In the lab, Ti2MgO5 (Cmcm) shows a highest zone-centre phonon of 784 cm⁻¹ (at room temperature, by Raman spectroscopy, on a powder). When Ti2MgO5 [Cmcm, #63] is calculated with GGA-PBEsol (remark: without LO-TO splitting), the highest phonon wavenumber at q = 0 (without LO–TO splitting) is 974 cm⁻¹. We ran HSE on In3Ir4Fe [P4/mmm, #123] (remark: without LO-TO splitting) and found that its highest phonon wavenumber at q = 0 (without LO–TO splitting) is 227 cm⁻¹. When CuNiTiSi2 [I-4m2, #119] is calculated with HSE (remark: without LO-TO splitting), the highest phonon wavenumber at q = 0 (without LO–TO splitting) is 574 cm⁻¹. When Pb2GeTe2F2 [P-4m2, #115] is calculated with BLYP (remark: without LO-TO splitting), the highest phonon wavenumber at q = 0 (without LO–TO splitting) is 218 cm⁻¹. We ran HSE on ZnAg2SiO4 [Pc, #7] (+3% biaxial strain in the (001) plane, other dimensions held) (remark: without LO-TO splitting) and found that its highest phonon wavenumber at q = 0 (without LO–TO splitting) is 891 cm⁻¹. We ran r²SCAN on ZnCu2SiSe2Te2 [Fmm2, #42] (+1% uniaxial strain along [001]) (remark: without LO-TO splitting) and found that its highest phonon wavenumber at q = 0 (without LO–TO splitting) is 371 cm⁻¹. When AgTi2 [I4/mmm, #139] is calculated with DFT-LDA (remark: without LO-TO splitting), the highest phonon wavenumber at q = 0 (without LO–TO splitting) is 296 cm⁻¹. We ran Stillinger-Weber (force field) on Zn2Cd2S3Te [R3m, #160] (-3% biaxial strain in the (0001) plane) (remark: without LO-TO splitting) and found that its highest phonon wavenumber at q = 0 (without LO–TO splitting) is 453 cm⁻¹. We ran SevenNet-0 (machine-learned potential) on TaSn2InO6 [Fm-3m, #225] (remark: without LO-TO splitting) and found that its highest phonon wavenumber at q = 0 (without LO–TO splitting) is 838 cm⁻¹. When Ag2Al2SSe3 [C2] is calculated with GGA-PBEsol (remark: without LO-TO splitting), the highest phonon wavenumber at q = 0 (without LO–TO splitting) is 411 cm⁻¹. We ran MACE-MPA-0 (machine-learned potential) on Ti2TaRe3 [P3m1] (remark: without LO-TO splitting) and found that its highest phonon wavenumber at q = 0 (without LO–TO splitting) is 301 cm⁻¹. When C3BrN [P21/m, #11] is calculated with r2SCAN+D3(BJ) (remark: without LO-TO splitting), the highest phonon wavenumber at q = 0 (without LO–TO splitting) is 2308 cm⁻¹. When VB [Pnma, #62] (on the lattice of MnB) is calculated with GGA-PBEsol (remark: without LO-TO splitting), the highest phonon wavenumber at q = 0 (without LO–TO splitting) is 821 cm⁻¹. When Ag2Au [Immm, #71] is calculated with r²SCAN (remark: without LO-TO splitting), the highest phonon wavenumber at q = 0 (without LO–TO splitting) is 138 cm⁻¹. We ran GGA-PBE on inverse spinel Fe2MgO4 [Imma, #74] (remark: without LO-TO splitting) and found that its highest phonon wavenumber at q = 0 (without LO–TO splitting) is 604 cm⁻¹. When PdCoNb4Ti6 [I4/mmm, #139] is calculated with MACE-MPA-0 (machine-learned potential) (remark: without LO-TO splitting), the highest phonon wavenumber at q = 0 (without LO–TO splitting) is 238 cm⁻¹. When Ruddlesden-Popper Zr2Ba3S7 [I4/mmm, #139] is calculated with r2SCAN+rVV10 (remark: without LO-TO splitting), the highest phonon wavenumber at q = 0 (without LO–TO splitting) is 382 cm⁻¹. We ran r2SCAN+rVV10 on MoV2S6 [R-3] (+2.4% uniaxial strain along [11-20], other dimensions held) (remark: without LO-TO splitting) and found that its highest phonon wavenumber at q = 0 (without LO–TO splitting) is 436 cm⁻¹. When Tl5CuY [P4/mmm, #123] is calculated with DFT-LDA (remark: without LO-TO splitting), the highest phonon wavenumber at q = 0 (without LO–TO splitting) is 151 cm⁻¹. When AuMoZr2 [Fm-3m, #225] (+1% biaxial strain in the (001) plane) is calculated with r²SCAN (remark: without LO-TO splitting), the highest phonon wavenumber at q = 0 (without LO–TO splitting) is 195 cm⁻¹. When MgSrBaSb2 [Cmc21, #36] is calculated with r2SCAN+rVV10 (remark: without LO-TO splitting), the highest phonon wavenumber at q = 0 (without LO–TO splitting) is 248 cm⁻¹. We ran HSE on Pd3AuW2 [Pmm2, #25] (remark: without LO-TO splitting) and found that its highest phonon wavenumber at q = 0 (without LO–TO splitting) is 218 cm⁻¹. When RuMn [Pm-3m, #221] is calculated with r²SCAN (remark: without LO-TO splitting), the highest phonon wavenumber at q = 0 (without LO–TO splitting) is 228 cm⁻¹. We ran r²SCAN on NbLa3O4Se2F2 [Pnma, #62] (remark: has imaginary modes; without LO-TO splitting) and found that its highest phonon wavenumber at q = 0 (without LO–TO splitting) is 843 cm⁻¹. When NiAs-type CuSn (-1.2% biaxial strain in the (10-10) plane) is calculated with HSE (remark: without LO-TO splitting), the highest phonon wavenumber at q = 0 (without LO–TO splitting) is 240 cm⁻¹. We ran r2SCAN+U on NiAg2BaF6 [P21/c, #14] (remark: without LO-TO splitting) and found that its highest phonon wavenumber at q = 0 (without LO–TO splitting) is 445 cm⁻¹. When Pt2MoW [Pmmm, #47] is calculated with GGA-PBEsol (remark: without LO-TO splitting), the highest phonon wavenumber at q = 0 (without LO–TO splitting) is 202 cm⁻¹. We ran vdW-DF3-opt1 on AuScBa2O6 [Fm-3m, #225] (remark: without LO-TO splitting) and found that its highest phonon wavenumber at q = 0 (without LO–TO splitting) is 711 cm⁻¹. When AgFr2AsCl6 [Fm-3m, #225] (+1.2% biaxial strain in the (001) plane) is calculated with GGA-PBEsol (remark: without LO-TO splitting), the highest phonon wavenumber at q = 0 (without LO–TO splitting) is 256 cm⁻¹. When orthorhombic perovskite InBiO3 [Pna21, #33] (+2.4% biaxial strain in the (001) plane) is calculated with r²SCAN (remark: without LO-TO splitting), the highest phonon wavenumber at q = 0 (without LO–TO splitting) is 575 cm⁻¹. We ran r²SCAN on BaSi2O5 [Pnma, #62] (remark: without LO-TO splitting) and found that its highest phonon wavenumber at q = 0 (without LO–TO splitting) is 1175 cm⁻¹. When WLaO4Cl [Pnma, #62] is calculated with r²SCAN (remark: without LO-TO splitting), the highest phonon wavenumber at q = 0 (without LO–TO splitting) is 985 cm⁻¹.